Rb2WSe4 [Pnma] by r²SCAN+rVV10 => band-gap shift per unit pressure -80.2 meV/GPa, calculated change in band gap per unit volumetric strain 1.40 eV, calculated derivative of the smallest direct gap with respect to ln V 1.40 eV, K 17.5 GPa
BaB6 [Pm-3m] by BLYP => volume per atom 11 Å^3/atom; vs measured: volume = 11.11 Å³/atom (diffraction)
amorphous Si91O9 at 2.335 g/cm³ by r²SCAN+rVV10 (remark: a learned potential made the glass; this method failed its lab check; its conductivities tend to be low) => κ at 300 K in the Allen-Feldman model 0.752 W m⁻¹ K⁻¹, thermal diffusivity α at 300 K 0.442 mm²/s
PbIF [P4/nmm] by r²SCAN+rVV10 => shear modulus μ 14.6 GPa, Young's modulus of elasticity 37.1 GPa, Poisson coefficient 0.27, crystal density 7.43 g/cc, K 22.2 GPa, A$_U$ 2.0